First-principles data

Formula; Symmetry; System; Theory; Result; expt.
rhombohedral perovskite LaNiO3; -; element: Ni; PBEsol, harmonic; "edge ratio ν_high/ν_low of the lowest-frequency vibrational band gap calculated with PBEsol (1 if no gap opens) 1.02; PBEsol zero-point energy 54.5 meV per atom; S_vib (298 K, PBEsol) 113.5 J/(mol K); harmonic lattice specific heat at 298 K computed with the PBEsol functional 103.5 J/(mol K); Ni-projected mean phonon frequency from PBEsol 281 cm^-1; DFT-PBEsol per-axis ⟨u²⟩^(1/2) of Ni at T = 298 K 0.060 Å"; -
Sr2ZnN2; I4/mmm; -; PET-OMAD-S (machine-learned potential); "average linear CTE at 300 K 12.87 10⁻⁶/K; thermodynamic Grüneisen parameter γth at 300 K 1.373; Cp(300 K) 110.35 J/(mol K); standard entropy at 298.15 K 145.75 J/(mol K)"; -
A15 V3Si; Pm-3n; -; PET-OMAD-S (machine-learned potential); "lowest optical phonon frequency at Γ (imaginary shown as negative) 188.6 cm^-1; average linear CTE at 300 K 8.463 10⁻⁶/K; thermodynamic Grüneisen parameter γth at 300 K 1.629; Cp(300 K) 89.68 J/(mol K); standard entropy at 298.15 K 93.88 J/(mol K)"; linear thermal expansion coefficient 7.5 10⁻⁶/K (single crystal, 295 K), heat capacity 90.52 J/(mol K) (298 K, about 98% pure), standard entropy 101.46 J/(mol K) (298 K)
Zr5CSb3; P63/mcm; -; PBEsol, quasi-harmonic to first order, at constant pressure, with the electrons' part, if any; isobaric heat capacity Cp at 300 K (PBEsol) 212.4 J/(mol K); -
Pd4Be3Al; P4/mmm; element: Be; a learned potential, harmonic, on a structure that the potential relaxed and DFT didn't; "first phononic band gap edge ratio from a machine-learned interatomic potential (upper/lower, 1 when there is no gap) 1; zero-point energy from a machine-learned potential 46.5 meV per atom; vibrational entropy at 298 K by a learned potential 204.8 J/(mol K); Be-projected average phonon frequency ⟨ω⟩ (ML potential) 382 cm^-1; √⟨u²⟩ per Cartesian direction for Be at T = 298 K (machine-learned force field) 0.092 Å"; -
La3YS4; Pm-3m; -; DFT-PBEsol; "average linear CTE at 300 K 10.40 10⁻⁶/K; thermodynamic Grüneisen parameter γth at 300 K 1.741; Cp(300 K) 191.36 J/(mol K); standard entropy at 298.15 K 260.80 J/(mol K)"; -
cubic TiAl3; -; -; PBEsol, quasi-harmonic to first order, at constant pressure; isobaric heat capacity Cp at 300 K (PBEsol) 91.2 J/(mol K); TiAl3 (I4/mmm): heat capacity 98.38 J/(mol K) (298 K)
xenotime-type LuPO4; -; under an applied pressure of 6 GPa; PET-OMAD-S (machine-learned potential); "lowest optical phonon frequency at Γ (imaginary shown as negative) 112.9 cm^-1; average linear CTE at 300 K 10.61 10⁻⁶/K; thermodynamic Grüneisen parameter γth at 300 K 2.411; Cp(300 K) 104.28 J/(mol K); standard entropy at 298.15 K 103.98 J/(mol K)"; "LuPO4 (I41/amd) at ambient pressure: heat capacity 99.72 J/(mol K) (298.15 K, fit to adiabatic and drop calorimetry), standard entropy 99.72 J/(mol K) (298.15 K, adiabatic calorimetry); LuPO4 (zircon, I41/amd) at ambient pressure: linear thermal expansion coefficient 6.2 10⁻⁶/K (293 to 1273 K, dilatometer)"
zinc blende BAs; -; -; DFT-PBEsol; "average linear CTE at 300 K 3.974 10⁻⁶/K; thermodynamic Grüneisen parameter γth at 300 K 0.805; Cp(300 K) 34.36 J/(mol K); standard entropy at 298.15 K 31.52 J/(mol K)"; linear thermal expansion coefficient 3.6 10⁻⁶/K (298 K, X-ray and neutron diffraction), Grüneisen parameter 0.84 (300 K, from measured expansion), heat capacity 34.99 J/(mol K) (298 K), standard entropy 31.5 J/(mol K) (298 K)
SrAuSb; P63/mmc; -; PET-OMAD-S (machine-learned potential); "lowest optical phonon frequency at Γ (imaginary shown as negative) 29.07 cm^-1; average linear CTE at 300 K 11.81 10⁻⁶/K; linear thermal expansivity normal to the c-axis at 300 K 13.64 10⁻⁶/K; linear thermal expansivity along c at 300 K 8.142 10⁻⁶/K; thermodynamic Grüneisen parameter γth at 300 K 1.139; Cp(300 K) 74.16 J/(mol K)"; -
rock salt SrSe; -; -; DFT-PBEsol; "average linear CTE at 300 K 14.39 10⁻⁶/K; thermodynamic Grüneisen parameter γth at 300 K 1.455; Cp(300 K) 49.40 J/(mol K); standard entropy at 298.15 K 81.18 J/(mol K)"; -
HfAuAl; Pnma; -; a learned potential, quasi-harmonic to first order, at constant pressure, on a structure that the potential relaxed and DFT didn't; heat capacity at constant pressure at 300 K by a learned potential 71.1 J/(mol K); -
KLa2CuTeS3; Cmcm; element: Cu; a learned potential, harmonic, at constant volume, on a structure that the potential relaxed and DFT didn't; MLIP harmonic CV(298 K) 189.6 J/(mol K); -
ScAu2; I4/mmm; -; DFT-PBEsol; standard entropy at 298.15 K 121.47 J/(mol K); -
tetragonal PtS; -; under an applied pressure of 2.5 GPa; DFT-PBEsol; "lowest optical phonon frequency at Γ (imaginary shown as negative) 108.2 cm^-1; average linear CTE at 300 K 2.750 10⁻⁶/K; linear thermal expansivity along c at 300 K 5.314 10⁻⁶/K; thermodynamic Grüneisen parameter γth at 300 K 0.617; Cp(300 K) 42.88 J/(mol K); standard entropy at 298.15 K 55.62 J/(mol K)"; "PtS (P42/mmc) at ambient pressure: heat capacity 43.4 J/(mol K) (298.15 K, evaluated table of thermochemical data); PtS (cooperite, P42/mmc) at ambient pressure: standard entropy 55.1 J/(mol K) (298.15 K)"
Be2C; Fm-3m; -; a learned potential, quasi-harmonic to first order, at constant pressure, on a structure that the potential relaxed and DFT didn't; heat capacity at constant pressure at 300 K by a learned potential 38.7 J/(mol K); heat capacity 43.3 J/(mol K) (298 K)
rock salt CdO; -; under an applied pressure of 4 GPa; DFT-PBEsol; "average linear CTE at 300 K 10.42 10⁻⁶/K; thermodynamic Grüneisen parameter γth at 300 K 1.794; Cp(300 K) 44.96 J/(mol K); standard entropy at 298.15 K 55.16 J/(mol K)"; CdO (Fm-3m) at ambient pressure: linear thermal expansion coefficient 14 10⁻⁶/K (300 K, handbook value), heat capacity 43.43 J/(mol K), standard entropy 54.8 J/(mol K) (298.15 K, evaluated compilation)
Ga4PN3; P-43m; -; DFT-PBEsol; "average linear CTE at 300 K 5.107 10⁻⁶/K; thermodynamic Grüneisen parameter γth at 300 K 0.927; Cp(300 K) 156.08 J/(mol K); standard entropy at 298.15 K 157.92 J/(mol K)"; -
AgPt; P-3m1; -; PET-OMAD-S (machine-learned potential); standard entropy at 298.15 K 80.30 J/(mol K); -
LaAgSb2; P4/nmm; -; PET-OMAD-S (machine-learned potential); "lowest optical phonon frequency at Γ (imaginary shown as negative) 47.86 cm^-1; average linear CTE at 300 K 15.34 10⁻⁶/K; thermodynamic Grüneisen parameter γth at 300 K 1.898; Cp(300 K) 100.44 J/(mol K); standard entropy at 298.15 K 186.28 J/(mol K)"; linear thermal expansion coefficient 15 10⁻⁶/K (single crystal, 300 K, capacitive dilatometry of Bud'ko et al.)
AlB2-type VB2; P6/mmm; -; DFT-PBE; standard entropy at 298.15 K 31.92 J/(mol K); standard entropy 30.12 J/(mol K) (298.15 K)
rock salt PbSe; Fm-3m; under an applied pressure of 6 GPa; DFT-PBEsol; "average linear CTE at 300 K 9.738 10⁻⁶/K; Cp(300 K) 49.42 J/(mol K); standard entropy at 298.15 K 92.50 J/(mol K)"; PbSe (Fm-3m) at ambient pressure: linear thermal expansion coefficient 19.4 10⁻⁶/K (298 K), heat capacity 48.6 J/(mol K) (300 K), standard entropy 102.5 J/(mol K) (298 K)
Mg2InNbO6; R3; -; a learned potential, harmonic, at constant volume, on a structure that the potential relaxed and DFT didn't; MLIP harmonic CV(298 K) 186 J/(mol K); -
Nb2Mo2O11; C2/m; -; a learned potential, harmonic, on a structure that the potential relaxed and DFT didn't; "first phononic band gap edge ratio from a machine-learned interatomic potential (upper/lower, 1 when there is no gap) 1; zero-point energy from a machine-learned potential 75.4 meV per atom; vibrational entropy at 298 K by a learned potential 276 J/(mol K)"; -